| Crystal | Space group | System | Functional | Remark | Atomic volume [Å³ per atom] | experimental value |
|---|---|---|---|---|---|---|
| Cu6Zn2N | P4/mmm | - | PBEsol | - | 11.7 | - |
| In5AlP2As4 | P4mm | [110] axis strained uniaxially by -2% | PBEsol | - | 21.0 | - |
| RbTlSiS3 | C2/m | - | r²SCAN+rVV10 | - | 27.7 | - |
| U2ReGe10 | P4/mmm | - | r2SCAN | - | 18.8 | - |
| ordered Hf0.5Zr0.5WC2 | P2/m | - | HISS | - | 11.1 | - |
| TaPtSe4 | P2/m | pressurized to 0.5 GPa | r²SCAN+D3(BJ) | - | 22.4 | - |
| Hg4Mg2SeTe5 | Cm | - | SevenNet-l3i5 (machine-learned potential) | - | 35.2 | - |
| CuNb13O33 | C2/m | - | r2SCAN | - | 14.2 | volume 14.04 Å³/atom (294 K, diffraction) |
| Mo3Zn | Pm-3n | - | PET-OMat-S (machine-learned potential) | - | 15.2 | - |
| SrWO2N | P1 | - | r2SCAN | - | 12.6 | - |
| C18H18N2S2 | Cc | - | r²SCAN+rVV10 | - | 9.8 | - |
| Hf5FeS6 | P-31m | - | r2SCAN | not the ground state | 16.7 | - |
| Ra3PI2 | C2/m | - | r²SCAN+rVV10 | - | 43.7 | - |
| IrAsTe4 | P2/m | - | r²SCAN+rVV10 | - | 25.7 | - |
| AlAmO3 | I4/mcm | - | r2SCAN | - | 10.6 | - |
| PbSiO4 | I-4 | - | r2SCAN | - | 17.9 | - |
| Hf2Mo3Cr | R-3m | - | PBEsol | - | 16.7 | - |
| YSbSe3 | Pnma | - | r2SCAN | - | 26.8 | - |
| MgPb2Se3 | P-3m1 | - | HISS+SOC | - | 26.1 | - |
| Ag2HfTe3 | C2/m | - | r²SCAN+rVV10 | - | 27.5 | - |
| Nb3W2 | C2/m | - | PBEsol | - | 16.6 | - |
| CuSnP | P-6m2 | - | r2SCAN | - | 18.9 | - |
| HfNi6Sb | P4/mmm | - | TM | - | 12.4 | - |
| TiHg2 | P6/mmm | - | r²SCAN+rVV10 | - | 19.8 | - |
| ZrAgInSn | Pmmm | - | r²SCAN+SOC | - | 21.0 | - |
| MgPtSi | Pnma | - | r2SCAN | - | 16.0 | - |
| KInF3 | C2/m | - | r2SCAN | - | 18.5 | - |
| TlGaF6 | R-3 | biaxial ε_∥ = -1.5%, (0001) plane | PET-OMAD-S+D3(BJ) (machine-learned potential) | - | 12.9 | - |
| Na2PbNiO4 | P2/m | - | r²SCAN+U | - | 11.9 | - |
| Ag2HgSnS4 | I-42m | - | r²SCAN+rVV10 | - | 24.3 | - |
| BaCa5Ir2O12 | P1 | - | SevenNet-l3i5 (machine-learned potential) | - | 15.0 | - |
| Ge2Si7C | Imm2 | - | r2SCAN | - | 18.5 | - |